Cu3GeO2(PO4)2 (P21/m) / r²SCAN shifted to the HSE06 gap / zero-frequency electronic refractive index 1.79 / optical dielectric constant 3.20 / refractive index n (λ = 589 nm) 1.83 / birefringence Δn at long wavelengths 0.100 / Δn at 589 nm 0.116 / constringence 29
Mg₃Ca (P6₃/mmc) / r2SCAN / ρ × λ (worst axis) 17.0 ×10⁻¹⁶ Ω m²
Al₁₀Cu₂PtAg₃ (Amm2) / PBEsol / electronic DOS in a window of about ±0.4 eV centered on the Fermi energy 0.370 states/eV per atom
Sr₃Ge₄ (Immm) / r2SCAN / Sr 4d contribution to N(EF) in states per eV per Sr atom 0.36 / Ge 4s contribution to N(EF) in states per eV per Ge atom 0.062 / Ge 4p contribution to N(EF) in states per eV per Ge atom 0.33
InZnAgF₆ (P3̄1c), holes / r²SCAN with spin–orbit coupling (remark: The holes are so heavy that they may hop rather than move in bands, which the calculation assumes) / peak τ-scaled power factor σS²/τ at 300 K 15 ×10¹⁰ W/(m K² s)
In₂Mg₂Se₅ (R3m) / HSE06 / computed E_gap 1.33 eV
In₄NSbAs₂ (Pm) / LDA / electronic DOS in a window of about ±0.4 eV centered on the Fermi energy 0.145 states/eV per atom
GaAg₂Mg (P4/mmm) / r2SCAN / g(EF) 0.28 per eV per atom
ordered Ba₀.₅Ca₀.₅Au (P6₃/mmc) / r2SCAN / number of 5p electrons per barium atom in filled states 6.0 / barium 5p band centre (filled states only, Fermi level at zero) -14.14 eV / number of 5d electrons per gold atom in filled states 9.8 / gold 5d band centre (filled states only, Fermi level at zero) -4.62 eV
In₂ScYN₄ (R3m), under biaxial strain of +3% in the (0001) plane / r2SCAN / unit-cell parameter a 3.429 Å / unit-cell parameter c 63.27 Å / ρ 6.487 g/cc / nearest-neighbor distance averaged over all atoms 2.359 Å / shortest Sc–X distance (X in the first shell) 2.307 Å / maximum first-shell Sc–neighbour separation r_max 2.368 Å
β-Ga2O3 (C2/m), Ga vacancy, site 4i at 0.09 0 0.29 / HSE06 (remark: further charges may be stable) / E(0/3−) - E_VBM 1.97 eV / E_CBM - E(0/3−) 2.24 eV
dinickel germanide (P6̄2m), under biaxial strain of +2% in the (0001) plane / TPSS / electronic DOS in a window of about ±0.2 eV centered on the Fermi energy 0.440 states/eV per atom
W₂SnO₈ (P2/c), holes / r²SCAN with spin–orbit coupling (remark: The holes are so heavy that they may hop rather than move in bands, which the calculation assumes) / absolute Seebeck coefficient S(T = 600 K) at doping level N = 1e+18 cm⁻³ 845 μV/K / absolute Seebeck coefficient S(T = 600 K) at doping level N = 1e+19 cm⁻³ 647 μV/K / absolute Seebeck coefficient S(T = 600 K) at doping level N = 1e+20 cm⁻³ 448 μV/K / absolute Seebeck coefficient S(T = 600 K) at doping level N = 1e+21 cm⁻³ 250 μV/K
zinc monoarsenide (Pbca), temperature: 300, grain: 1 / r2SCAN / largest principal value of the r2SCAN BTE lattice thermal conductivity tensor at 300 K 3.55 W/mK / Tr(κL)/3 of the isotopically pure material at 300 K (BTE, r2SCAN functional) 3.31 W/mK / four-phonon scattering fraction for heat-carrying modes at 300 K from the Boltzmann transport equation with r2SCAN 8.5 % / thermal-conductivity-weighted median phonon mean free path at 300 K from r2SCAN BTE calculations 86.8 nm / BTE-calculated LTC along the a axis at 300 K using r2SCAN 2.85 W/mK / κph(300 K) parallel to b from the Peierls–Boltzmann equation at the r²SCAN level 3.55 W/mK; vs experimental value: thermal conductivity 2 W/(m K) (295 K, total conductivity measured at 2-400 K)
Sn₂Na₆S₇ (C2/c) / r2SCAN / energy above the convex hull 17 meV per atom / E_coh 3.33 eV/atom / ρ 2.69 g/cc / formation energy E_f calculated with spin–orbit coupling (SOC) -1.085 eV/atom
Ba2IrN2 (I4/mmm) / r2SCAN / number of 5p electrons per barium atom in filled states 6.0 / barium 5p band centre (filled states only, Fermi level at zero) -13.58 eV / number of 5d electrons per iridium atom in filled states 7.4 / iridium 5d band centre (filled states only, Fermi level at zero) -3.57 eV / number of 2p electrons per nitrogen atom in filled states 4.3 / nitrogen 2p band centre (filled states only, Fermi level at zero) -3.67 eV
ordered MnClBr₀.₅I₀.₅ (R3m) / SCAN+rVV10 / magnetic moment 1.67 μB/atom
BaZrF6 (Fm-3m), -1.5% biaxial strain in the (110) plane / WC / computed minimum direct band gap 7.111 eV
ZrCuKTe₂Se (Cmcm) / r²SCAN+rVV10 / average Bader charge of K 0.80 e / average Bader charge of Cu 0.25 e / average Bader charge of Zr 1.87 e / average Bader charge of Te -0.93 e / average Bader charge of Se -1.05 e
Cu₅NiRh₄ (P3m1), under biaxial strain of -0.5% in the (0001) plane / HSE06 / computed E_gap 0.00 eV
CuNi₂Mn (P4/mmm) / r²SCAN with spin–orbit coupling / μ_orb of Ni (spins ∥ c) 0.029 Bohr magnetons / μ_orb of Cu (spins ∥ c) 0.004 Bohr magnetons / orbital moment μL of Ni for spins parallel to the a axis 0.028 Bohr magnetons / orbital moment μL of Cu for spins parallel to the a axis 0.006 Bohr magnetons
carborundum, Ni hopping between interstitial positions, 4H, neutral / CCSD(T) embedded in RPA+ (remark: The region's orbitals weren't clearly set apart from the rest in both structures, so the two regions may not be alike; this method missed its lab check) / migration barrier in the (0 0 1) plane 2.10 eV
PtTaS₅ (Cmcm) / r²SCAN with spin–orbit coupling (remark: The undoped crystal's own electrons and holes change the coefficient by 10 μV/K or more up to 10²⁰ per cm³ at 300 K, up to 10²¹ at 600 K and up to 10²¹ at 900 K, and the second set's often at heavier doping and lower temperature too. Those values hang on the overlap, and on giving electrons and holes the same relaxation time. r2SCAN can close a real gap. HSE06 gives these bands no gap) / intrinsic c-axis conductivity per unit relaxation time (σc/τ) at T = 300 K 87 ×10¹⁸ per Ω m s / intrinsic c-axis conductivity per unit relaxation time (σc/τ) at T = 600 K 91 ×10¹⁸ per Ω m s / intrinsic c-axis conductivity per unit relaxation time (σc/τ) at T = 900 K 95 ×10¹⁸ per Ω m s
Zr2Pt2GaBi (I-42d), at 600 K / r2SCAN / frequency ω at which the normalized cumulative κL reaches 50% 43 1/cm / frequency ω at which the normalized cumulative κL reaches 90% 92 1/cm
SnIn₄CaS₈ (R3m) / r²SCAN+rVV10 / calcium electric field gradient (Vzz) -0.84 ×10²¹ V/m² / electric field gradient asymmetry η at the calcium nucleus 0.00 / magnitude of the Ca quadrupole coupling constant 0.826 MHz / highest pure quadrupole resonance frequency of calcium 0.177 MHz / tin electric field gradient (Vzz) -4.27 ×10²¹ V/m² / electric field gradient asymmetry η at the tin nucleus 0.00
Bi₃LaTe₆ (P2₁/m) / r²SCAN+rVV10 / lanthanum electric field gradient (Vzz) -3.18 ×10²¹ V/m² / electric field gradient asymmetry η at the lanthanum nucleus 0.26 / magnitude of the La quadrupole coupling constant 15.8 MHz / highest pure quadrupole resonance frequency of lanthanum 3.37 MHz
Cs4Mg2SnSi (Amm2) / HSE06 / lowest zone-center optical phonon frequency (negative if imaginary) 31.93 1/cm
V₃IrO₉ (C2/c), Vac_O defect, Wyckoff position 8f (0.1, 0.39, 0.91), at the chemical potential limit most favorable to the defect / r²SCAN with HSE06 band edges (remark: further charges may be stable) / defect formation energy with EF halfway between the VBM and CBM 2.04 eV
I-42d CuBSe2(103) on C2/c Ta2O5(100) / r²SCAN+rVV10 with HSE06 band edges / valence band offset ΔEv (positive if lower in the substrate) 3.43 eV / conduction band offset ΔEc (positive if lower in the substrate) 1.09 eV
ordered NaIn₀.₇₅Al₀.₂₅S₂ (R3̄m) / r²SCAN shifted to the HSE06 gap / zero-frequency electronic refractive index 2.31 / optical dielectric constant 5.35 / refractive index n (λ = 589 nm) 2.42 / birefringence Δn at long wavelengths 0.111 / Δn at 589 nm 0.137 / constringence 17
PdHg₂Rb₂Br₈ (C2/m), conduction-band electrons / r²SCAN with spin–orbit coupling / absolute Seebeck coefficient S(T = 300 K) at doping level N = 1e+18 cm⁻³ -668 μV/K / absolute Seebeck coefficient S(T = 300 K) at doping level N = 1e+19 cm⁻³ -470 μV/K / absolute Seebeck coefficient S(T = 300 K) at doping level N = 1e+20 cm⁻³ -270 μV/K / absolute Seebeck coefficient S(T = 300 K) at doping level N = 1e+21 cm⁻³ -66 μV/K
Ti2PS2 (R-3m), sheet, 1 layer / r²SCAN+D3(BJ) / electronic DOS in a window of about ±0.2 eV centered on the Fermi energy 0.465 states/eV per atom